- C12H24HgI2O6 in C2/m: r2SCAN+rVV10 electron density of states mass 2.2 m_e, effective density of conduction states at 300 K 8.4e+19 per cm³, distance to the next conduction band 2.29 eV, hole mass 7.7 m_e, hole density of states mass 13 m_e, effective density of valence states at 300 K 1.1e+21 per cm³
- BiSb3Te6 in R3m, (0001) surface, another cut: r2SCAN+rVV10 surface energy 0.17 J/m2
- BaCa3Pt in P-1: r2SCAN+rVV10 states at Fermi level with spin-orbit coupling 0.71 per eV per atom
- YPd4 in Imma: DFT (r2SCAN) phonon-limited resistivity at 300 K 15.4 μΩ cm
- NaHgNpCl6 in P312: r2SCAN+rVV10 shifted to the HSE06 gap refractive index at long wavelengths 2.49, electronic permittivity 6.19, refractive index at 589 nm 1.68, birefringence at long wavelengths 0.071, birefringence at 589 nm 0.070, onset of direct absorption at 1 per μm 1.07 eV
- cubic ZnTe, Ta(Zn) center, in the growth that favours it most: r2SCAN+rVV10 with HSE06 band edges formation energy with Fermi level in mid gap 2.65 eV
- Ba2Zn4GaSn3 in P-4m2: DFT (r2SCAN) states at the Fermi level per eV per atom of its element (Ba 5d) 0.31, states at the Fermi level per eV per atom of its element (Zn 3d) 0.011, states at the Fermi level per eV per atom of its element (Ga 4s) 0.099, states at the Fermi level per eV per atom of its element (Ga 4p) 0.50, states at the Fermi level per eV per atom of its element (Sn 5s) 0.025, states at the Fermi level per eV per atom of its element (Sn 5p) 0.43
- LaPdGa2Al4 in P4/mmm: DFT (r2SCAN) bulk modulus 96 GPa
- (1 1 1) Ti3CO2 surface in Fddd, outermost layer TiO, subsurface O: DFT (r2SCAN) outer atoms move out from slab middle (O) -0.24 Å, outer atoms move out from slab middle (Ti) -0.34 Å
- Cu2OF2 in Fddd: hybrid DFT (HSE06) formation energy -1.39 eV/atom
- MnO2 in P-31m: r2SCAN+U largest atomic moment 2.58 μB, magnetisation 0.00 T, lead of parallel spins over the best other order -29.1 meV per magnetic atom; vs experimental value: MnO2 (rutile, P42/mnm): ordered moment = 2.34 μB (for Mn, neutron scattering)
- CoPt3 in Cmmm: DFT (r2SCAN) unscreened plasma energy of free electrons 6.59 eV, least unscreened plasma energy over polarisations 5.86 eV, plasmonic quality −ε1/ε2 at 633 nm 0.67, sunlight absorbed by an opaque piece 27 %, daylight through a 10 nm film 18 %, width of hyperbolic range 0.00 eV